Volume: theory against experiment

C3H10Cl2N2Pt (Pbcm). Calculations give 10.08 Å³/atom with r2SCAN+rVV10. Measurements give 10.96 Å³/atom (296 K, diffraction).

inverse trirutile Cr2TeO6. Calculations give 10.94 Å³/atom with PBE+U, 10.33 Å³/atom with HSE06, 10.43 Å³/atom with r2SCAN+U, 10.4 Å³/atom with r2SCAN, 10.71 Å³/atom with PBE, 10.94 Å³/atom with SevenNet-l3i5 (machine-learned potential), 10.36 Å³/atom with r2SCAN+U+rVV10 and 10.32 Å³/atom with r2SCAN+rVV10. Measurements give 10.35 Å³/atom (diffraction).

RbLaO2 (R-3m). Calculations give 19.77 Å³/atom with r2SCAN, 20.17 Å³/atom with PBE, 19.6 Å³/atom with AM05, 19.49 Å³/atom with r2SCAN+D3(BJ), 20.2 Å³/atom with LAK, 19.74 Å³/atom with HSE06, 18.66 Å³/atom with LDA and 19.29 Å³/atom with PBEsol. Measurements give 19.82 Å³/atom (diffraction).

C5H8O7P2S2 (C2/c). Calculations give 10.37 Å³/atom with r2SCAN+rVV10. Experiment gives 10.60 Å³/atom (100 K, diffraction).

C6H16Cl4MnN2 (P21/m). Calculations give 10.01 Å³/atom with r2SCAN+rVV10. In the lab it is 10.61 Å³/atom (296 K, diffraction).

C11H12O5 (P1). Calculations give 8.46 Å³/atom with r2SCAN+rVV10. Measurements give 9.26 Å³/atom (291 K, diffraction).

UO3 (Pm-3m). Calculations give 17.28 Å³/atom with LDA, 17.51 Å³/atom with r2SCANh, 17.34 Å³/atom with HSE06, 18.03 Å³/atom with SevenNet-0 (machine-learned potential), 17.59 Å³/atom with PBEsol, 17.69 Å³/atom with the learned potential PET-OMATPES, at its own relaxed structure and not DFT's, 17.76 Å³/atom with r2SCAN+U and 17.74 Å³/atom with r2SCAN. Measurements give 18.06 Å³/atom (diffraction) and 17.82 Å³/atom (diffraction).

Co2As2O7 (P-1). Calculations give 11.85 Å³/atom with r2SCAN+U. Experiment gives 11.81 Å³/atom (295 K, diffraction).